When tetragonal AgIn5S8 (P-42m, No. 111) is calculated with HSE, the calculated band gap is 1.70 eV. Experimentally, AgIn5S8 (alloy, Fd-3m) has a band gap of 1.84 eV (ellipsometry).
We ran TPSSh on ScInAl2N4 (C2/m) (+2% biaxial strain in the (001) plane, other dimensions held) and found that its calculated band gap is 2.69 eV.
When orthorhombic WIr5 (Cmmm, No. 65) is calculated with r²SCAN, the calculated band gap is 0.00 eV.
We ran HISS+SOC on Zr2PtPd3Si4 (P-4m2) and found that its calculated band gap is 0.00 eV.
We ran LAK on tetragonal Ba3Zr2S7 (P4_2/mnm, No. 136) (on the r2SCAN+rVV10 structure) and found that its calculated band gap is 1.33 eV. Experimentally, Ba3Zr2S7 (P42/mnm) has a band gap of 1.28 eV (single crystal, 295 K, photoluminescence peak).
We ran r²SCAN on σ-Ta2Al (P42/mnm) and found that its calculated band gap is 0.00 eV. Measurements on Ta2Al (P42/mnm) find a band gap of 0 eV (metallic, no gap).
We ran HSE on monoclinic SnSi2O5 (P2_1/c, No. 14) and found that its calculated band gap is 4.44 eV.
We ran HSE on rhombohedral La2CuAl6Si4 (10-11) (R-3m, No. 166) (3.6 Å film) and found that its calculated band gap is 0.00 eV.
When MoP (P-6m2) (+4.5% shear strain between [0001] and [11-20]) is calculated with HSE12s, the calculated band gap is 0.00 eV. In experiments on unstrained MoP (P-6m2), the band gap is 0 eV (a metal, no gap).
When monoclinic Sr2Zr3O8 (C2/m, No. 12) (at 4 GPa) is calculated with GGA-PBEsol, the calculated band gap is 3.87 eV.
We ran HSE on NaBa4Ru3O12 (P63mc) and found that its calculated band gap is 2.30 eV.
When orthorhombic LiGaSeS (I2_12_12_1, No. 24) (+1.5% biaxial strain in the (001) plane, other dimensions held) is calculated with GW (G₀W₀@HSE06), the calculated band gap is 4.37 eV.